Calculated properties

Q: What does r2SCAN+U give for monoclinic FePO4·H2O in No. 15 (at T = 300 K)?
A: The a-axis lattice thermal conductivity of a single 100 nm grain is 5.2 W m⁻¹ K⁻¹, the b-axis κph within one 100 nm crystallite is 4.7 W m⁻¹ K⁻¹ and the lattice thermal conductivity along the c axis within a single 100 nm grain is 4.2 W m⁻¹ K⁻¹.

Q: What does r2SCAN meta-GGA give for monoclinic PbCrO4 in No. 14?
A: The electron density-of-states effective mass is 1.4 m_0, the NC (300 K) is 4e+19 cm⁻³, the energy offset of the second conduction band from the first is 0.30 eV, the hole effective mass mp* is 1.2 m_0, the DOS effective mass m*_DOS (holes) is 2.1 m_0 and the effective density of states for holes at T = 300 K is 7.7e+19 cm⁻³.

Task: estimate the r2SCAN meta-GGA result for frankdicksonite (BaF2) (starting from the CaF2 prototype).
Answer: computed min. direct gap 7.515 eV
Experiment gives it a smallest direct gap of 11.0 eV (far-UV reflectance).

Task: estimate the r2SCAN meta-GGA result for tetragonal ScRh8 in No. 139.
Answer: Sc-3d N(EF) per eV per Sc atom 0.30 and Rh-4d N(EF) per eV per Rh atom 1.30

Q: What does r2SCAN meta-GGA give for tetragonal Ba2PdCu3Ge4 in No. 115?
A: The L* is 78, the CIELAB a* is 4, the CIELAB b* is 22 and the metric chroma C*ab is 23.

Q: What does r2SCAN meta-GGA give for rhombohedral TaVC2 in No. 166?
A: The computed energy gap including spin-orbit interaction is 0.00 eV.

Q: What does DFT (PBEsol) give for cubic LiTaIrAl in No. 216?
A: The bulk modulus is 192 GPa.

Q: What does r2SCAN meta-GGA give for a neutral O-site vacancy in triclinic Bi7Ta3O18 in No. 1 (1a site (0.74, 0.53, 0.06), O-rich conditions)?
A: The formation energy without structural relaxation is 3.45 eV and the net magnetic moment change Δμ is 0.0 μB.

Q: What does r2SCAN+rVV10 give for rhombohedral MgSnTe2 in No. 166?
A: The plasma energy is 0.44 eV, the root-mean-square Fermi velocity is 3.15 ×10⁵ m/s, the figure of merit ρ0λ is 824 ×10⁻¹⁶ Ω m², the lowest plasma frequency ωp is 0.42 eV, the ħω_p (max) is 0.48 eV and the resistivity × MFP along the best axis is 704 ×10⁻¹⁶ Ω m².

Q: What does r2SCAN+rVV10 give for monoclinic Tl2MgSn2S6 in No. 12?
A: The EFG Vzz (Sn) is 1.79 ×10²¹ V/m² and the asymmetry parameter of the electric field gradient at Sn is 0.31.

Task: estimate the r2SCAN meta-GGA result for Na3P4 in R-3c.
Answer: V/N 23.4 Å³ per atom

Task: estimate the r2SCAN meta-GGA result for orthorhombic Mg2BeO3 in No. 62.
Answer: formation enthalpy -2.74 eV atom⁻¹

Task: estimate the DFT (PBEsol) result for Y3GaSe2 in Immm (at 3 GPa).
Answer: density of states N(E) averaged over approximately EF ± 0.2 eV 0.226 states/eV per atom

Task: estimate the r2SCAN+rVV10 result for a-Ge34Sb13Se30Te23 (remark: a learned potential made the glass; this method failed its lab check; its conductivities tend to be low).
Answer: κAF(300 K) 0.157 W m⁻¹ K⁻¹ and thermal diffusivity D at T = 300 K 0.118 mm²/s

Q: What does r2SCAN meta-GGA give for orthorhombic TlIn2NpO8 in No. 65?
A: The effective hole mass parallel to b is 1.1 m_0, the hole eff. mass (c direction) is 1.2 m_0 and the hole effective mass along the a axis is 2.9 m_0.

Q: What does r2SCAN meta-GGA give for Zr3Ni3Sb4 in I-43d?
A: The Zr phonon band center is 138 1/cm, the Ni phonon band center is 198 1/cm and the Sb phonon band center is 142 1/cm.

Q: What does r2SCAN meta-GGA give for tetragonal CaMgIn2 in No. 123?
A: The Ca-3d N(EF) per eV per Ca atom is 0.25, the In-5s N(EF) per eV per In atom is 0.066 and the In-5p N(EF) per eV per In atom is 0.36.

Task: estimate the r2SCAN+U result for a (311)-oriented cubic Sr2MnZrO6 surface in No. 225 (terminated by 2 O (out of SrO3), with Zr beneath, from the bulk band edges).
Answer: E_vac − E_CBM 4.19 eV

Task: estimate the DFT (PBEsol) result for hexagonal SrTl2P2 in No. 194.
Answer: wavenumber of the lowest-lying optical phonon at the Brillouin zone centre (negative if imaginary) 24.32 1/cm, optical reflectivity at a wavelength of 589 nm 46.07 %, Im(ñ) at 589 nm 2.061, real part of the complex refractive index at 193 nm 0.862 and Im(ñ) at 193 nm 2.091

Q: What does DFT-LDA give for rhombohedral ScYS3 in No. 161?
A: The formation enthalpy is -2.12 eV atom⁻¹.

Q: What does r2SCAN meta-GGA give for tetragonal Al3PAs2 in No. 119?
A: The V/N is 22.0 Å³ per atom.

Q: What does r2SCAN meta-GGA give for CsNa2SbSe4 in I-42m (-0.8% uniaxial strain along [100])?
A: The average electron effective mass is 0.81 m_0.

Q: What does DFT-LDA give for rhombohedral ordered Mg0.5Cd0.25Zn0.25S in No. 160?
A: The average electron effective mass is 0.27 m_0.

Task: estimate the r2SCAN+rVV10 result for a W-for-Sn substitution in trigonal SnPtSe4 in No. 164 (1 out of 4).
Answer: substitutional energy 0.75 eV

Task: estimate the r2SCAN+rVV10 result for Hf(0001) (P63/mmc) grown on V3Ge(110) (Pm-3n).
Answer: work of separation W_sep 4.34 J/m^2, shortest film–substrate distance 2.50 angstrom and contact potential difference 0.80 eV

Task: estimate the r2SCAN meta-GGA result for Ba3Si3ON5Cl in Cc.
Answer: computed smallest direct band-gap energy Eg,dir 2.01 eV

Task: estimate the DFT (PBEsol) result for antiperovskite Sr3PbO.
Answer: wavenumber of the lowest-lying optical phonon at the Brillouin zone centre (negative if imaginary) 69.15 1/cm

Q: What does r2SCAN meta-GGA give for orthorhombic Y4Au3Zn in No. 25?
A: The Re εr at 633 nm wavelength is -9.1 and the imaginary part of the dielectric function at 633 nm is 13.

Q: What does r2SCAN+rVV10 give for C12H17N4O6P in Pmn21?
A: The H–O nearest-neighbor distance is 0.97 angstrom, the H–N nearest-neighbor distance is 1.02 angstrom, the C–H nearest-neighbor distance is 1.08 angstrom, the C–O nearest-neighbor distance is 1.24 angstrom, the distance between nearest carbon atoms is 1.38 angstrom and the H–P nearest-neighbor distance is 1.41 angstrom.

Q: What does SOGGA give for SrMg2Rh in Cmcm?
A: The V/N is 23.6 Å³ per atom.

Q: What does r2SCAN+rVV10 give for rhombohedral Cs3PbIn3Br8 in No. 166?
A: The energy above the ground-state hull is 89 meV per atom, the cohesive energy is 2.95 eV atom⁻¹, the crystallographic density Dx is 4.12 g/cm^3 and the formation energy E_f calculated with spin–orbit coupling (SOC) is -1.241 eV atom⁻¹.

Task: estimate the r2SCAN meta-GGA result for monoclinic Sc2RhSi2 in No. 12.
Answer: V/N 17.0 Å³ per atom